Pd2In3 in P-3m1; BEEF-vdW; formation energy from the elements -0.42 eV per atom [expt.: formation enthalpy -285 kJ/mol, or -0.5908 eV/atom (300 K, high-temperature direct drop calorimetry)]
V4CuZn in P4/mmm; DFT-PBEsol; mean atomic volume 12.7 Å³ per atom
CaMgSe2 in P4/mmm; DFT-r2SCAN; energy above the convex hull 71 meV atom⁻¹; atomisation energy per atom 4.04 eV per atom; density 3.92 g cm⁻³
Gd4Ni6Al23 in C2/m; DFT-r2SCAN; elastic tensor component C11 184 GPa; elastic tensor component C12 49.2 GPa; elastic tensor component C13 68.2 GPa; elastic tensor component C22 210 GPa; elastic tensor component C23 76.5 GPa; elastic tensor component C33 165 GPa
Sc4Zr2Sn3C3 in C2/c; DFT-r2SCAN; mean atomic volume 18.2 Å³ per atom
InSbSe2 in R-3m, conduction electrons; r2SCAN with spin–orbit coupling (remark: The undoped crystal's own electrons and holes change the coefficient by 10 μV/K or more up to 10²⁰ per cm³ at 300 K, up to 10²⁰ at 600 K and up to 10²⁰ at 900 K, and the second set's often at heavier doping and lower temperature too. Those values, of which some even have their sign reversed, hang on the overlap, and on giving electrons and holes the same relaxation time. r2SCAN can close a real gap. HSE06 gives these bands no gap); maximum S²σ/τ at 300 K 21 ×10¹⁰ W/(m K² s); maximum S²σ/τ at 600 K 59 ×10¹⁰ W/(m K² s); maximum S²σ/τ at 900 K 100 ×10¹⁰ W/(m K² s)
YMn2Ga4 in I4/mmm; DFT-r2SCAN; electron occupation of the 4p subshell per gallium atom 2.3; band center ε_4p − E_F of occupied Ga states -3.61 eV
BaMg2Te3 in Cmcm; DFT-r2SCAN; mean atomic volume 32.3 Å³ per atom
cristobalite-type BAsO4, substitutional nitrogen on the oxygen site (N_O), growth conditions most conducive to defect formation; r2SCAN with HSE06 band edges (remark: further charges may be stable); E_f(q = +3, E_F = E_VBM) 0.61 eV; E_f(q = +2, E_F = E_VBM) 1.71 eV; E_f(q = +1, E_F = E_VBM) 2.79 eV; E_f(q = 0, E_F = E_VBM) 4.12 eV; E_f(q = -1, E_F = E_VBM) 7.73 eV
GeZr2TiO8 in Cmm2; G0W0+BSE; E_b^exc of the direct-exciton ground state 0.594 eV; refractive index at 589 nm including excitonic effects 2.200
Cu3Si in P6_3/mmc; DFT-HSE06; electronic DOS in a window of about ±0.2 eV centered on the Fermi energy 0.237 states/eV per atom
Rb2LiCl3 in Cmcm; r2SCAN+rVV10; mean atomic volume 27.3 Å³ per atom
Sr2AgAu6Al in C2/m; DFT-r2SCAN; average Bader charge of Sr 1.50 e; average Bader charge of Ag -0.06 e; average Bader charge of Au -0.81 e; average Bader charge of Al 1.93 e
Y4GePSe2 in P2/m; DFT-r2SCAN; ω_p 3.74 eV; RMS Fermi velocity 7.56 ×10⁵ m/s; figure of merit ρ_0λ 26.7 ×10⁻¹⁶ Ω m²; min. plasma freq. 3.57 eV; ω_p,max 3.82 eV; resistivity × MFP along the best axis 25.4 ×10⁻¹⁶ Ω m²
SrFeF4 in C2/c; r2SCAN+U; average Bader charge of Sr 1.73 e; average Bader charge of Fe 1.59 e; average Bader charge of F -0.83 e
La6RuAg2 in P2_1/c; DFT-r2SCAN; average Bader volume of La 30.7 Å³; average Bader volume of Ru 27.8 Å³; average Bader volume of Ag 33.6 Å³
3R-MoSe2 in R3m; DFT-r2SCAN; Frohlich parameter (hole) 0.031; Frohlich parameter (electron) 0.026
BiInTe3 in P2_1/m; r2SCAN+rVV10 (remark: elastically unstable); density 6.01 g cm⁻³
ordered Cd0.8Zn0.2O in I4; DFT-r2SCAN (remark: signs depend on the cell's orientation); piezoelectric strain coefficient d14 -0.1 pC/N; piezoelectric strain coefficient d15 1.6 pC/N; piezoelectric strain coefficient d31 7.6 pC/N; piezoelectric strain coefficient d33 -23.6 pC/N
Ba2ZnAl4Si3 in P-4m2; DFT-r2SCAN; resistivity–mean free path product along the worst axis 181 ×10⁻¹⁶ Ω m²
zircon-type ScAsO4 in I41/amd, Mo on As's site; r2SCAN with HSE06 band edges; zero-phonon transition energy for hole capture by the q = 0 defect 4.26 eV; lattice relaxation energy for hole capture by the 0 charge state 1.37 eV; mean phonon energy of the q → q + 1 hole-capture transition with q = 0 81 meV; lower bound to the Huang-Rhys S factor for hole capture at a centre in charge state 0 17.0; crossing-point barrier for nonradiative multiphonon hole capture by the center in charge state 0 1.52 eV; PL peak position for radiative hole capture by the 0 charge state 2.89 eV
La2B4O9 in P-1, calculated at 300 K; DFT-r2SCAN; frequency at which the normalised accumulated lattice thermal conductivity for 100 nm crystallites reaches 50% 75 cm-1; frequency at which the normalised accumulated lattice thermal conductivity for 100 nm crystallites reaches 90% 249 cm-1
Tl2NbIO6 in R3m; HSE06+BSE; E_b^exc of the direct-exciton ground state 0.453 eV; optical gap (lowest bright exciton) 3.368 eV; refractive index at 589 nm including excitonic effects 2.494
Ca2Ni3O8 in C2/m; r2SCAN+U with spin–orbit coupling (remark: The undoped crystal's own electrons and holes change the coefficient by 10 μV/K or more up to 10¹⁹ per cm³ at 900 K, and the second set's often at heavier doping and lower temperature too. Those values hang on the gap, and on giving electrons and holes the same relaxation time. HSE06 gives these bands a gap of 2.47 eV); ratio of electrical conductivity to relaxation time along the highest-conductivity axis at 600 K without doping 0.00047 ×10¹⁸ per Ω m s; ratio of electrical conductivity to relaxation time along the highest-conductivity axis at 900 K without doping 0.028 ×10¹⁸ per Ω m s; relaxation-time-normalized conductivity at 600 K (undoped, second-highest principal value) 0.00031 ×10¹⁸ per Ω m s; relaxation-time-normalized conductivity at 900 K (undoped, second-highest principal value) 0.017 ×10¹⁸ per Ω m s; undoped σ/τ along the least conducting axis at 600 K 2.9e-05 ×10¹⁸ per Ω m s; undoped σ/τ along the least conducting axis at 900 K 0.0020 ×10¹⁸ per Ω m s